Electrons in Sr3Ga3Ge2SbO14 [P321] was studied in HSE06 + spin-orbit coupling, where its S (900 K, doping 1e+18 cm⁻³) equals -516 μV/K, its S (900 K, doping 1e+19 cm⁻³) equals -320 μV/K and its S (900 K, doping 1e+20 cm⁻³) equals -142 μV/K.
Within r²SCAN+rVV10, KSmS₂ [No. 166] (T = 300 K) is found to have a cutoff frequency for 50% of the phonon heat transport of 65 1/cm and a cutoff frequency for 90% of the phonon heat transport of 126 1/cm.
TlMnNpCl₆ [No. 163] was studied in r²SCAN+U+rVV10 shifted to the HSE06 gap, where its ordinary refractive index at 589 nm equals 1.81 and its refractive index nc at 589 nm equals 1.78.
the (110) VMo surface [No. 221] (10.7 Å thick film) was studied in r²SCAN, where its average nearest-neighbor distance ⟨dNN⟩ equals 2.605 Å, its extent of the slab's atomic coordinates along the surface normal equals 8.618 Å and its closest atom–atom distance equals 2.554 Å.
AgInSn2 [P4/mmm] was studied in r²SCAN, where its lowest ω_opt(Γ) (< 0 if imaginary) equals 24.04 1/cm.
Within r²SCAN, the (101) surface of Nb3P [I-4] (ending in 2 Nb over NbP) is found to have a workfunction of 3.88 eV.
Ta₃W(PO₄)₆ [No. 146] was studied in r²SCAN+U, where its modulus of the W atomic spin moment with SO coupling equals 1.49 μ_B and its net spin moment with SOC equals 2.96 μB per formula unit.
Within r²SCAN+rVV10, the (120) Th₄Ge₃Bi surface [No. 47] is found to have a surface energy σ of 0.99 J/m^2.
C₂N₂ [No. 61] was studied in G0W0+BSE, where its Eb (lowest direct exciton) equals 4.013 eV, its photon energy of the first optically allowed exciton resonance equals 6.441 eV and its BSE refractive index at 589 nm equals 1.531. In experiments on C2N2 (Pbca), the refractive index is 1.462 (film, at 670 nm, 100 K, two-laser interferometry).
TbPtGa [No. 62] was studied in r²SCAN, where its stiffness matrix element C44 equals 56.9 GPa, its stiffness matrix element C55 equals 15.6 GPa and its stiffness matrix element C66 equals 28.3 GPa.
Within r²SCAN, Sr₂CaMoO₆ [No. 12] is found to have a zz component of the Sr electric-field-gradient tensor in its principal axis system of -5.02 ×10²¹ V/m², an EFG asymmetry parameter η at the Sr site of 0.64, an absolute value of the nuclear quadrupole coupling constant of strontium of 37.0 MHz, a Sr NQR frequency ν_NQR (highest line) of 5.96 MHz, a zz component of the Ca electric-field-gradient tensor in its principal axis system of -1.42 ×10²¹ V/m² and an EFG asymmetry parameter η at the Ca site of 0.07.
Within r²SCAN, Zr₄Ru₈SnGe₃ [No. 221] is found to have a ρ_calc of 10.04 g/cm^3, an average nearest-neighbor distance ⟨dNN⟩ of 2.710 Å, a lattice constant a of 6.298 Å and a ⟨dNN⟩ (Zr site, 8-fold coordination) of 2.727 Å.
Hydrogen at an interstitial site (Hᵢ) in SnGeO₄ [No. 65] (Δμ at the growth limit of lowest defect ΔHf) was studied in r²SCAN with HSE06 band edges, where its formation energy with the Fermi level at midgap equals -0.34 eV.
Within PET-MAD-S 1.6 (machine-learned potential), LiYSeTe [No. 156] (remark: without LO-TO splitting) is found to have a highest phonon wavenumber at q = 0 (without LO–TO splitting) of 346 1/cm.
SrZn4Ga3 [P4/mmm] was studied in r²SCAN, where its ρλ figure of merit along the worst transport axis equals 19.2 ×10⁻¹⁶ Ω m².
CrMoS₄ [No. 187] was studied in r²SCAN+rVV10, where its heat of formation equals -0.84 eV/atom.
Within r²SCAN, Li₂PoS₃ [No. 14] is found to have a number of electrons in occupied 6p states per Po atom of 2.9, a number of electrons in occupied 3p states per S atom of 4.9 and a normalized first moment of the occupied S 3p projected density of states about the VBM of -1.85 eV.
Within vdW-DF2, defect chalcopyrite HgGa₂S₄ is found to have a mean atomic volume of 25.3 A^3/atom. In experiments on it, the volume is 22.21 Å³/atom (diffraction).
Rb₂MnSnTe₄ [No. 70] was studied in r²SCAN+rVV10, where its theoretical Eg equals 1.18 eV.
NaAg₂AlCl₆ [No. 146] was studied in PBEsol (remark: without LO-TO splitting), where its highest phonon wavenumber at q = 0 (without LO–TO splitting) equals 339 1/cm.
Within r²SCAN, Ba₃In₂O₆ [No. 139] is found to have an electron effective mass m* of 0.39 m_e.
CuBe₃GaO₅ [No. 156] was studied in r²SCAN (remark: without LO-TO splitting), where its highest phonon wavenumber at q = 0 (without LO–TO splitting) equals 1055 1/cm.
Cerium incorporated on the gallium sublattice (Ce(Ga)) in Ga₄Sb₃As [No. 121] (Δμ at the growth limit of lowest defect ΔHf) was studied in r²SCAN+rVV10 with HSE06 band edges, where its charge-state +1 formation energy (EF at the VB maximum) equals 2.58 eV, its charge-state 0 formation energy (EF at the VB maximum) equals 2.70 eV, its charge-state -1 formation energy (EF at the VB maximum) equals 3.91 eV and its charge-state -2 formation energy (EF at the VB maximum) equals 5.02 eV.
Within HSE06, Pd [Fm-3m] is found to have a net magnetization of 0.48 μ_B/atom.
Within r²SCAN+rVV10 shifted to the HSE06 gap, C₁₄H₁₃Cl₂NO₄ [No. 2] is found to have a long-wavelength refractive index of 1.71, an ε_inf of 2.93, a refractive index n (λ = 589 nm) of 1.74, a double refraction at long wavelengths of 0.242, a Δn(589 nm) of 0.270 and an Abbe no. of 31.
Antimony incorporated on the tin sublattice (Sb(Sn)) in SnO [No. 31] (Δμ at the growth limit of lowest defect ΔHf) was studied in r²SCAN+rVV10 with HSE06 band edges (remark: further charges may be stable), where its charge-state -1 formation energy (EF at the VB maximum) equals 3.17 eV.
Within r²SCAN, Y₄C₂BiSb [No. 187] is found to have a Re(ε) at 633 nm of 2.1 and a dielectric loss factor ε″ at 633 nm wavelength of 13.
the (0001) Ta₂V₂C₃ surface [No. 166] was studied in r²SCAN, where its surface energy σ equals 2.26 J/m^2.
Electrons in Ca2ZnBi2 [Cmc21] was studied in HSE06 + spin-orbit coupling, where its S (300 K, doping 1e+18 cm⁻³) equals -20 μV/K, its S (300 K, doping 1e+19 cm⁻³) equals -29 μV/K, its S (300 K, doping 1e+20 cm⁻³) equals -50 μV/K and its S (300 K, doping 1e+21 cm⁻³) equals -19 μV/K.
Within r²SCAN+rVV10, melt-quenched amorphous Sn₀.₇₁Ga₀.₂₁In₀.₀₈Ox (remark: a learned potential made the glass; this method failed its lab check; its conductivities tend to be low) is found to have an Allen–Feldman thermal conductivity κAF at T = 100 K of 0.447 W/m-K, an Allen–Feldman thermal conductivity κAF at T = 150 K of 0.601 W/m-K, an Allen–Feldman thermal conductivity κAF at T = 200 K of 0.710 W/m-K, an Allen–Feldman thermal conductivity κAF at T = 250 K of 0.787 W/m-K, an Allen–Feldman thermal conductivity κAF at T = 400 K of 0.909 W/m-K and an Allen–Feldman thermal conductivity κAF at T = 500 K of 0.946 W/m-K.
Within PBEsol, Cs₂GaScO₄ [No. 10] is found to have an aggregate shear-wave velocity VS of 2.817 km/s and a θD from elastic constants of 379.0 K.
Conduction-band electrons in Ba₂ZnSbP [No. 11] was studied in r²SCAN + spin-orbit coupling (remark: The undoped crystal's own electrons and holes change the coefficient by 10 μV/K or more up to 10¹⁸ per cm³ at 600 K and up to 10¹⁹ at 900 K, and the second set's often at heavier doping and lower temperature too. Those values, of which some even have their sign reversed, hang on the gap, and on giving electrons and holes the same relaxation time. r2SCAN usually makes a gap too narrow. HSE06 gives these bands a gap of 0.92 eV), where its peak relaxation-time-normalized power factor at 300 K equals 17 ×10¹⁰ W/(m K² s), its peak relaxation-time-normalized power factor at 600 K equals 37 ×10¹⁰ W/(m K² s) and its peak relaxation-time-normalized power factor at 900 K equals 50 ×10¹⁰ W/(m K² s).